magnesite (MgCO3): calculated and measured properties

C12: calculated: HSEsol 79.7 GPa; revTPSS 72.2 GPa; HSE06+D3 77.9 GPa; vdW-DF3-opt2 73.5 GPa; PBE0 76.5 GPa; DFT-PBE 70.3 GPa; vdW-DF2 67.6 GPa; DFT-r2SCAN 76.4 GPa; BEEF-vdW 66.5 GPa; BLYP 67.9 GPa; DFT (LDA) 83.9 GPa; DFT-PBEsol 76.6 GPa; DFT-HSE06 76.4 GPa; r2SCANh 77.6 GPa | experiment: 82.9 GPa (Brillouin spectroscopy); 75.6 GPa (ultrasonic); 76 GPa (Brillouin scattering)
C13: calculated: r2SCAN+rVV10 64.3 GPa; DFT-PBEsol 60.97 GPa; HSEsol 62.7 GPa; DFT-r2SCAN 60.8 GPa; DFT-PBE 51.9 GPa; DFT (LDA) 69.8 GPa; MS2 60.4 GPa; BLYP 48.1 GPa; LAK 63.9 GPa; PBE+D3 55.7 GPa; rev-vdW-DF2 56.4 GPa; DFT-HSE06 57 GPa; revPBE+D3 51.8 GPa; PBE0 57.3 GPa | experiment: 58.8 GPa (magnesite)
Cohesive energy: calculated: diffusion Monte Carlo on cohesion (with LDA's fixed nodes) 5.72 eV/atom; AFQMC on cohesion (with the RPA's size correction) 5.71 eV/atom; r2SCAN+rVV10 5.87 eV/atom; RPA, on the r2SCAN structure 5.41 eV/atom; DFT-r2SCAN 5.78 eV/atom; diffusion Monte Carlo, on the r2SCAN structure 5.71 eV/atom; the RPA on formation and cohesion (on r2SCAN's orbitals) 5.41 eV/atom; AFQMC, on the r2SCAN structure 5.71 eV/atom; DFT-PBE 5.78 eV/atom | experiment: 2725 kJ/mol, or 5.649 eV per atom (standard enthalpy of atomization); 5.648 eV per atom
Highest zone-center phonon (calculated without LO-TO splitting): calculated: DFT-r2SCAN 1458 cm⁻¹; DFT-PBE 1416 cm⁻¹; RPBE 1405 cm⁻¹; PET-MAD-S 1.6 (machine-learned potential) 1441 cm⁻¹; MACE-MPA-0 (machine-learned potential) 1400 cm⁻¹; PET-OMAD-S (machine-learned potential) 1434 cm⁻¹; r2SCAN+D3(BJ)-ATM 1462 cm⁻¹; DFT-PBEsol 1448 cm⁻¹; DFT-HSE06 1497 cm⁻¹ | experiment: 1446 cm⁻¹ (single crystal, Raman)
Thermal expansion at 300 K: calculated: DFT-r2SCAN 10.18 10⁻⁶/K; DFT-PBEsol 10.88 10⁻⁶/K; PET-OMAD-S (machine-learned potential) 9.59 10⁻⁶/K | experiment: 11 10⁻⁶/K (calcite type, mean, one-third of volume expansion)
Heat capacity at 300 K: calculated: DFT-PBEsol 76.5 J/(K mol MgCO3); PET-OMAD-S (machine-learned potential) 76.3 J/(K mol MgCO3); DFT-r2SCAN 75.1 J/(K mol MgCO3) | experiment: 75.52 J/(mol K) (heat capacity, 298 K); 18.055 cal/(mol K) (heat capacity, 298 K); 77.3 J/(mol K) (heat capacity, magnesite, 298 K); 73 J/(mol K) (heat capacity, magnesite, 273 K)